DFT results

| compound | space group | method | result | experimental value |
|---|---|---|---|---|
| Pd5Pt4Au | P4/mmm | r²SCAN | volume 15.3 Å³/atom | - |
| calcium metagermanate | I4 | the learned potential PET-MAD, at its own relaxed structure and not DFT's | volume in a learned potential, at its own relaxed structure 19.34 Å³ per atom; formation energy in a learned potential, at its own relaxed structures -2.382 eV per atom; energy above rivals in a learned potential, at its own relaxed structures 158 meV per atom | CaGeO3 (Pnma): volume = 10.32 Å³/atom (diffraction); CaGeO3 (triclinic, P-1): formation enthalpy = -1285.3 kJ/mol (298 K) |
| C6H11BrN2O | P-1 | r2SCAN+rVV10 | electron density of states mass 11 m_e; effective density of conduction states at 300 K 8.8e+20 per cm³; distance to the next conduction band 0.07 eV; hole mass 4.5 m_e; hole density of states mass 5.1 m_e; effective density of valence states at 300 K 2.8e+20 per cm³ | - |
| Pb(HF2)F3 | C2/c | r2SCAN+rVV10 | electron density of states mass 0.72 m_e; effective density of conduction states at 300 K 1.5e+19 per cm³; distance to the next conduction band 1.94 eV; hole mass 8.0 m_e; hole density of states mass 11 m_e; effective density of valence states at 300 K 8.6e+20 per cm³ | - |